DFT results

DFT (r2SCAN) predicts that CuIn2SbO6 (space group R3) has a second-order elastic constant C15 of 0.8 GPa.
EAM (force field) predicts that CoPd₄Mg₅ (space group P4/mmm) (remark: without LO-TO splitting) has a highest phonon wavenumber at q = 0 (without LO–TO splitting) of 339 1/cm.
r2SCAN+rVV10 predicts that InBiSi₂Te₆ (space group R3) (temperature: 300) has a κL along the highest-κ direction at 300 K (r2SCAN, BTE) of 2.22 W m⁻¹ K⁻¹, a r2SCAN-BTE orientationally averaged lattice thermal conductivity at 300 K in the isotopically pure limit of 1.75 W m⁻¹ K⁻¹, a four-phonon contribution to the total scattering rate of heat-carrying phonons at 300 K (BTE, r2SCAN) of 6.0 %, a Λ at κ_cum/κL = 0.5 (r2SCAN phonon BTE, 300 K) of 54.3 nm, a κL along a at 300 K (BTE, r2SCAN) of 2.22 W m⁻¹ K⁻¹ and a component of the lattice thermal conductivity tensor along b at 300 K (DFT-r2SCAN, BTE) of 2.22 W m⁻¹ K⁻¹.
DFT (r2SCAN) gives ZnCoZr₃ (space group Cmcm) a ΔHf of -0.13 eV/atom.
DFT (r2SCAN) gives Ni₂CoTa (space group Pmmn) a ΔHf of -0.23 eV/atom.
optB88-vdW predicts that AgAuScY (space group F4̄3m) has a V/N of 21.7 Å^3/atom.
DFT (r2SCAN) gives β-VNaO₃ (space group Pnma) an avg. Bader vol. (Na) of 8.7 Å^3, an avg. Bader vol. (V) of 7.2 Å^3 and an avg. Bader vol. (O) of 17.6 Å^3.
DFT (r2SCAN) predicts that InY₃SbAsTe₂ (space group R3m) has a V/N of 30.2 Å^3/atom.
DFT (r2SCAN) gives FePS (space group Pmn2₁) a Fe-site Vzz of -9.10 ×10²¹ V/m², an asymmetry parameter of the electric field gradient at Fe of 0.59, a P-site Vzz of 9.11 ×10²¹ V/m², an asymmetry parameter of the electric field gradient at P of 0.86, a S-site Vzz of 8.06 ×10²¹ V/m² and an asymmetry parameter of the electric field gradient at S of 0.02.
r2SCAN+U+rVV10 gives FeCs₄SbCl₁₂ (space group P4/mmm) an abs(m_spin) on Fe (SOC) of 4.08 μ_B.
DFT (r2SCAN) gives Ru₄V₃Ti (space group Pmmm) an imaginary dielectric function ε2 (interband only) at 3 eV of 31 and an imaginary dielectric function ε2 (interband only) at 5 eV of 14.
DFT (r2SCAN) gives Co₈Nb (space group I4/mmm) a real part of the dielectric function at 633 nm of 0.00 and an imaginary permittivity ε″ at 633 nm of 30.
DFT (r2SCAN) predicts that cubic Laves phase Pt₂Nd has a V/N of 19.4 Å^3/atom. As measured, Pt2Nd (Fd-3m) has a volume of 18.98 Å³/atom (diffraction).
DFT (r2SCAN) predicts that the (100) surface of cubic SrTiO3 (space group Pm-3m) (ending in half a plane of TiO2 over SrO) has a calculated surface bandgap Eg of 2.26 eV.
DFT-PBEsol gives SnZn₂Te₂Se₂ (space group P2) (at 6 GPa) a minimum optical phonon frequency ω_min at the Γ point (imaginary modes negative) of 40.47 1/cm.
r2SCAN+rVV10 gives C₂H₈N₄O₆Zn (space group P1̄) a Zn-site Vzz of 1.28 ×10²¹ V/m², an asymmetry parameter of the electric field gradient at Zn of 0.25, a modulus of the zinc nuclear quadrupole coupling e²Qq/h of 3.79 MHz and a frequency of the uppermost Zn NQR line of 1.12 MHz.
DFT (r2SCAN) gives Pd₂LaSi (space group Cmcm) a ΔHf of -0.88 eV/atom.
DFT (r2SCAN) predicts that Ca3Zn8In (space group R3m) has a Zn 3d electron count per atom (filled states) of 10, a DOS-weighted average of E − EF over occupied Zn 3d states of -7.55 eV, an In 5s electron count per atom (filled states) of 1.7, a DOS-weighted average of E − EF over occupied In 5s states of -5.51 eV, an In 5p electron count per atom (filled states) of 3.3 and a DOS-weighted average of E − EF over occupied In 5p states of -2.91 eV.
r2SCAN+rVV10 gives anti-Ruddlesden-Popper Ca4Sb2O (space group I4/mmm) a V/N of 25.2 Å^3/atom. As measured, it has a volume of 25.53 Å³/atom (diffraction).
DFT (r2SCAN) gives ScCuGeSe₃ (space group Cmcm) a Cu 3d electron count per atom (filled states) of 9.6, a VBM-referenced center of mass of the occupied Cu 3d partial DOS of -3.17 eV, a Sc 3d electron count per atom (filled states) of 1.7, a Ge 4s electron count per atom (filled states) of 1.9, a VBM-referenced center of mass of the occupied Ge 4s partial DOS of -7.63 eV and a Ge 4p electron count per atom (filled states) of 1.9.
DFT (r2SCAN) gives BiNa₂CsSe₄ (space group I4̄2m) a calculated VBM–CBM gap of 1.09 eV.
DFT (r2SCAN) predicts that NiLaIO₆ (space group P312) has an energy above the hull (EAH) of 0.0 meV/atom, an energy of cohesion of 4.59 eV/atom, a mass density of 5.77 g/cm3 and a ΔEf with SOC of -1.593 eV/atom.
r2SCAN+rVV10 predicts that a LaPd₃(100) [Pm3̄m]/SnTe(100) [Fm3̄m] stack has a shortest film–substrate distance of 2.66 Å and an interface dipole (ID) of 0.73 eV.
r2SCAN+rVV10 gives rock-salt RbH (space group Fm-3m) a vibrational contribution to the free energy at 50 K of 59 meV/atom, a vibrational contribution to the free energy at 100 K of 53 meV/atom, a vibrational contribution to the free energy at 200 K of 32 meV/atom, a vibrational contribution to the free energy at 298 K of 4 meV/atom, a vibrational contribution to the free energy at 600 K of -118 meV/atom and a vibrational contribution to the free energy at 1000 K of -336 meV/atom.